formula	space group	case	functional	result	measured
chalcopyrite CuBS2	-	carriers: both	PBEsol, with HSE06's band energies	momentum relaxation time of holes 200 fs; size of the Seebeck coefficient with 10¹⁸ holes per cm³, by that model 420 μV/K; acoustic phonons' share of the holes' resistance, to the nearest 5% 10 %; holes' density-of-states mass on HSE06's bands 0.76 mₑ; ambipolar mobility 582 cm²/(V s)	-
Ga3AlN4	P-43m	-	DD-r²SCANH	calculated band gap 4.10 eV	Al0.25Ga0.75N (alloy): optical gap 4.2 eV (film, nanostructure, 10 K, approximate absorption edge, waveguide layer in GaN quantum dot heterostructure, photoluminescence excitation)
SnAs2O5	P2/c	-	r²SCAN+rVV10	density 5.34 g/cm³; cohesive energy 4.41 eV/atom	-
ZnCu2O3	Pmmn	T = 300 K	r²SCAN	lattice thermal conductivity 11 W/(m K); isotopically pure lattice thermal conductivity 11 W/(m K); lattice thermal conductivity in 100 nm grains 6.8 W/(m K); lattice thermal diffusivity 3.3 mm²/s; isochoric heat capacity 3.32 MJ/(m³ K); heat capacity weighted anharmonic linewidth percent of frequency 2.1	-
AlNb4C3 MAX phase	-	-	OFR2	isotropic shear modulus 150 GPa; isotropic Young's modulus 370 GPa; isotropic Poisson's ratio 0.228; elastic constant C11 434 GPa; elastic constant C12 129 GPa; elastic constant C13 139 GPa	shear modulus 127 GPa, Young's modulus 306 GPa (413 MAX phase), Poisson's ratio 0.2 (413 MAX phase)
NbLaSrBaO6	Cm	-	HSE	mean distance from the Nb site to its 6 nearest neighbours 1.995 Å	-
hexagonal Pr(0001)/hexagonal Sm(0001) stack	-	-	r²SCAN+rVV10	work of separation 2.16 J/m²; shortest distance across 3.61 Å; contact potential 0.05 eV	-
C7H3NF2	P-1	-	r²SCAN+rVV10	mean Bader charge (C) 0.32 e; mean Bader charge (H) 0.12 e; mean Bader charge (N) -1.25 e; mean Bader charge (F) -0.69 e	-